Computed values

VPS3 [C2/m] by r2SCAN+rVV10 -> ρ 3.07 g/cm^3, energy relative to competing phases -42 meV/atom, energy of cohesion 4.33 eV atom⁻¹
clausthalite (PbSe), (001) biaxial strain, ε∥ = -2.4%, ε⊥ = 0 by GFN1-xTB (tight binding) (remark: without LO-TO splitting) -> highest Γ-point phonon frequency 47 cm⁻¹; vs experiment: unstrained PbSe (Fm-3m): zone-centre TO phonon 44 cm⁻¹ (300 K)
HgCs2F4 [I4/mmm], point defect O_{F} by the study of a defect (r2SCAN, against HSE06's band edges) -> defect capture barrier Eb (classical) 0.14 eV, energy of the luminescence band maximum 0.80 eV
PbIF [Pnma] by r2SCAN+rVV10 -> ρ 7.27 g/cm^3, energy relative to competing phases 17 meV/atom, energy of cohesion 3.48 eV atom⁻¹
RhKSb [P4/nmm] by r2SCAN meta-GGA -> calculated VBM–CBM gap 0.0 eV
LiEuF3 [Pm-3m] by r2SCAN+rVV10 -> max. atomic moment 6.85 μB, magnetic polarization J 1.49 T, ferromagnetic stabilization energy relative to the lowest competing magnetic order 5 meV per magnetic atom
Fe2LaSrO6 [R-3] by r2SCAN meta-GGA -> calculated VBM–CBM gap 0.1 eV
BeMn [Pm-3m], double counting: fixed, kelvin: 600 by PBEsol+DMFT at 600 K with a fixed double counting, paramagnetic -> PM-state E_gap (DMFT) 0.0 eV, long-time μ_loc (DMFT) 2.3 μB, equal-time local moment from DMFT 2.75 μB
elpasolite BiAgCs2Cl6 by MS2 -> volume per atom 32 Å³ per atom; vs experiment: volume 31.43 Å³/atom (293 K, diffraction)
VZn2BiO6 [P-1] by r2SCAN meta-GGA -> volume per atom 13 Å³ per atom
Mg7H12F2 [Cm] by r2SCAN, on the structure from HSE06 -> high-frequency dielectric constant calculated with r2SCAN 2.35
SbScSe2Te [R3m], sheet, 2 layers by PET-OMat-S+D3(BJ) (machine-learned potential) -> cleavage energy Ecl 0.5 J m-2